Calculations on orthorhombic In2SSe2 (Imm2, No. 44) with PET-MAD-S 1.6+D3(BJ) (machine-learned potential) yield a lowest zone-center optical phonon frequency (negative if imaginary) of 57.80 1/cm.
Calculations on Co4RhIr3 (C2/m) with r²SCAN yield a bulk resistivity times mean free path along the axis where the product is largest of 21.3 ×10⁻¹⁶ Ω m².
With r²SCAN+U, we obtain for tetragonal PuBrF (P4/nmm, No. 129) a number of 2p electrons per fluorine atom in filled states of 5.5 and an occupied F 2p band center relative to the Fermi level of -7.94 eV.
With r²SCAN, we obtain for hexagonal Ti4GeC2S (P-6m2, No. 187) a theoretical VBM–CBM gap of 0.0 eV.
Calculations on holes in 1T-ZrS2 (P-3m1) with HSE06 + SOC yield a maximum power factor divided by relaxation time at 300 K of 11 ×10¹⁰ W/(m K² s), a maximum power factor divided by relaxation time at 600 K of 25 ×10¹⁰ W/(m K² s) and a maximum power factor divided by relaxation time at 900 K of 52 ×10¹⁰ W/(m K² s).
With r²SCAN+rVV10 with HSE06 band edges, we obtain for the Cd vacancy in orthorhombic CdZn4Te4Se (Imm2, No. 44) (in the growth that favours it most) (remark: further charges may be stable) a defect formation energy with EF halfway between the VBM and CBM of 0.68 eV.
Calculations on the Zn vacancy in beta-NaFeO2-type zinc germanium nitride with r²SCAN with HSE06 band edges yield a spectral width of the emission at T = 300 K (e⁻ capture, initial q = -1) of 0.46 eV.
Calculations on triclinic C14H12ClNO3 (P-1, No. 2) with r²SCAN+rVV10 yield an E_above_hull of 246 meV per atom, a cohesive energy of the solid of 5.08 eV atom⁻¹ and a mass per unit volume of 1.57 g/cm^3.
Calculations on monoclinic Ca3MnBr2Cl6 (C2/m, No. 12) with HSE06 yield a maximum absolute local magnetic moment on Mn (atomic-sphere integration) of 4.51 Bohr magnetons.
With r²SCAN + SOC, we obtain for electrons in TeO2 (P-1) a maximum power factor divided by relaxation time at 300 K of 13 ×10¹⁰ W/(m K² s), a maximum power factor divided by relaxation time at 600 K of 29 ×10¹⁰ W/(m K² s) and a maximum power factor divided by relaxation time at 900 K of 37 ×10¹⁰ W/(m K² s).
Calculations on CaBi3O4Br3 (I4mm) with HSE06 yield a theoretical direct gap Eg^dir of 1.89 eV, a theoretical band-gap energy (incl. SOC) of 1.51 eV and a theoretical direct band gap with SOC of 1.60 eV.
With r²SCAN, we obtain for the 119Sn Mössbauer spectrum of tetragonal La2Cu4AlSn3 intermetallic (P-4m2, No. 115) a mean IS (vs. CaSnO3 or SnO2) of 1.70 mm/s.
With r²SCAN, we obtain for Nb3Si2 (P4/mbm) an average linear thermal expansion coefficient at 300 K of 6.5 ×10⁻⁶ K⁻¹, an average linear thermal expansion coefficient between 300 and 1000 K of 7.2 ×10⁻⁶ K⁻¹, a mean linear CTE at 300 K (full QHA) of 6.7 ×10⁻⁶ K⁻¹, a mean Gruneisen coefficient γ(300 K) of 1.68, a thermal pressure coefficient at 300 K of 3.9 MPa/K and a zero-point volume expansion of 0.39 % of volume.
Calculations on tetragonal Y2HfIr4Ga3 intermetallic (P-4m2, No. 115) with r²SCAN yield an absorptive part ε2 of the interband dielectric function averaged from 800 to 2500 nm of 31.
Calculations on monoclinic strontium chromium molybdenum oxide Sr2CrMoO6 (C2/m, No. 12) with r²SCAN+U yield a mean Bader basin volume V_Bader of Sr of 15.5 Å3, a mean Bader basin volume V_Bader of Cr of 7.3 Å3, a mean Bader basin volume V_Bader of Mo of 9.0 Å3 and a mean Bader basin volume V_Bader of O of 12.2 Å3.
With r²SCAN, we obtain for rhombohedral Sc4NiRh2Zn intermetallic (R-3m, No. 166) a Vzz at the Ni nucleus of 0.60 ×10²¹ V/m², a η of the EFG at Ni of 0.00, a magnitude of the Ni quadrupole coupling constant of 2.35 MHz, a highest Ni NQR frequency of 1.18 MHz, a Vzz at the Rh nucleus of -0.64 ×10²¹ V/m² and a η of the EFG at Rh of 0.00.
With r²SCAN+rVV10 with HSE06 band edges, we obtain for C on the N site in monoclinic PtN2S2 (C2/m, No. 12) an unpaired electron number in the q = +1 state of 0.00, an unpaired electron number in the q = 0 state of 1 and an unpaired electron number in the q = -1 state of 0.00.
With r²SCAN, we obtain for orthorhombic Rh2Ni3 intermetallic (Immm, No. 71) (-1.5% biaxial strain in the (100) plane) a lowest zone-center optical phonon frequency (negative if imaginary) of 108.6 1/cm.
Calculations on tetragonal Pb2Fe2OS2F2 (I4/mmm, No. 139) (-3% biaxial strain in the (001) plane, other dimensions held) with PBEsol yield a lowest zone-center optical phonon frequency (negative if imaginary) of 52.32 1/cm.
With r²SCAN, we obtain for orthorhombic strontium gold arsenide Sr2Au3As (Fmmm, No. 69) a mean atomic volume of 25 Å³/atom.
Calculations on iron cordierite Fe2Al4Si5O18 with r²SCAN+U yield a mean atomic volume of 14 Å³/atom. Experimentally, it has a volume of 13.56 Å³/atom (298 K, diffraction).
With r²SCAN, we obtain for Ca2Rh4InGe3 (P-4m2) a magnitude of the In quadrupole coupling constant of 111 MHz and a highest In NQR frequency of 18.5 MHz.
Calculations on perovskite SrHfS3 (Pnma) with r²SCAN + SOC yield an intrinsic a-axis conductivity normalised by the relaxation time τ at 900 K of 0.00019 ×10¹⁸ per Ω m s, an intrinsic b-axis conductivity normalised by the relaxation time τ at 900 K of 0.00024 ×10¹⁸ per Ω m s and a σc/τ (undoped, 900 K) of 0.00017 ×10¹⁸ per Ω m s.
Calculations on Ca7CuPt2O12 (C2) with r²SCAN yield a mean atomic volume of 13 Å³/atom. In the lab, it shows a volume of 12.37 Å³/atom (diffraction).